FeH (P63/mmc, 8 atoms per cell, polycrystal, 90 K, neutron diffraction) by measurement -> volume of the conventional unit cell 54.51 Å³, or 6.81 Å³ per atom